Crystal & Symmetry & lab value & Method & Result \\
\hline
KCr2F6 & F222 & - & r²SCAN+U & theoretical lowest direct bandgap 1.42 eV \\
orthorhombic GeSi3 & Fmm2 & - & GFN1-xTB (tight binding) & volume per atom 23.7 Å^3/atom \\
CaFeO3 & P21/m & - & r²SCAN+U & magnetic moment 0.00 μB per atom \\
monoclinic GaIn3P4 & Pm & - & MACE-MPA-0+D3(BJ) (machine-learned potential) & volume per atom 24.4 Å^3/atom \\
B2 SrO & - & - & DFT (PBE) & magnetic moment 0.00 μB per atom \\
Mg3Zr2Sb3 & P63/mcm & - & DFT (PBE) & magnetic moment 0.00 μB per atom \\
rhombohedral Pt2Ti2GeSi & R3m & - & DFT (PBEsol) & directional harmonic mean hole mass ⟨1/m_h*⟩⁻¹ 0.698 m0 \\
B1 ZrC & - & volume 12.98 Å³/atom (298 K, diffraction) & DFT (PBE) & volume per atom 13.1 Å^3/atom \\